Reported measurements

Task: give the experimental result for CeIr2Ge2 (CaBe2Ge2 type, P4/nmm, 10 atoms per cell).
Answer: volume of the conventional unit cell 182.1 Å³

Task: give the experimental result for NaCl (Fm-3m, 8 atoms per cell, diffraction).
Answer: volume of the conventional unit cell 177.5 Å³

Q: What volume of the conventional unit cell has been measured for NdInCu2 (Fm-3m, 16 atoms per cell)?
A: 305.6 Å³.

Task: give the experimental result for ZrNi (orthorhombic Cmcm, Cmcm, Z = 4, 300 K, powder XRD).
Answer: volume of the conventional unit cell 133.5 Å³

Task: give the experimental result for BaTi4O9 (Pmmn, 28 atoms per cell).
Answer: volume of the conventional unit cell 346.8 Å³

Q: What volume of the conventional unit cell has been measured for CdHgC4Se4N4 (I-4, 28 atoms per cell, 291 K, diffraction)?
A: 612.4 Å³.

Q: What volume of the conventional unit cell has been measured for SnTaS2 (P63/mmc, 8 atoms per cell, 295 K)?
A: 164.9 Å³.

Task: give the experimental result for Ca3Al2H6SO8F8 (C2/c, Z = 4, diffraction).
Answer: volume of the conventional unit cell 1194 Å³

Q: What volume of the conventional unit cell has been measured for Sr3NaTaO6 (R-3c, hexagonal axes, 66 atoms per cell, single crystal, single-crystal X-ray diffraction)?
A: 963.1 Å³.

Q: What volume of the conventional unit cell has been measured for YFeO3 (orthorhombic perovskite, Pnma, 20 atoms per cell, Pbnm setting)?
A: 224.7 Å³.

Task: give the experimental result for Li2Si3O7 (Pbcm, Z = 4, 298 K, diffraction).
Answer: volume of the conventional unit cell 573.7 Å³

Q: What volume of the conventional unit cell has been measured for Pu (ε, bcc, Im-3m, 2 atoms per cell, 763 K)?
A: 47.87 Å³.

Q: What volume of the conventional unit cell has been measured for TeO3 (R-3c, hexagonal axes, Z = 6, diffraction)?
A: 270.4 Å³.

Task: give the experimental result for CeSi2Ir3 (Imma, 24 atoms per cell, diffraction).
Answer: volume of the conventional unit cell 391.9 Å³

Task: give the experimental result for CaHBr (P4/nmm, 6 atoms per cell, diffraction).
Answer: volume of the conventional unit cell 117.7 Å³

Q: What volume of the conventional unit cell has been measured for YLiGa4 (P-6m2, 6 atoms per cell, diffraction)?
A: 110.9 Å³.

Task: give the experimental result for C4H6O5N3Cl (Pca21, Z = 4, 100 K, diffraction).
Answer: volume of the conventional unit cell 756 Å³

Q: What volume of the conventional unit cell has been measured for MgPd2Sb (full Heusler (MnCu2Al type), Fm-3m, 16 atoms per cell, 300 K, powder XRD)?
A: 268.6 Å³.

Task: give the experimental result for GaAs (F-43m, Z = 4, 300 K, bulk).
Answer: volume of the conventional unit cell 180.7 Å³

Task: give the experimental result for YGaO3 (hexagonal, P63cm, Z = 6).
Answer: volume of the conventional unit cell 370 Å³

Q: What volume of the conventional unit cell has been measured for Ba2As2Se5 (P21, Z = 4, 293 K, diffraction)?
A: 1052 Å³.

Task: give the experimental result for KNbCu2Se4 (Ama2, 32 atoms per cell, diffraction).
Answer: volume of the conventional unit cell 813.5 Å³

Q: What volume of the conventional unit cell has been measured for MnF2 (rutile, P42/mnm, Z = 2)?
A: 78.21 Å³.

Q: What volume of the conventional unit cell has been measured for MoSeCl3 (C2/c, 40 atoms per cell, 293 K, diffraction)?
A: 981.1 Å³.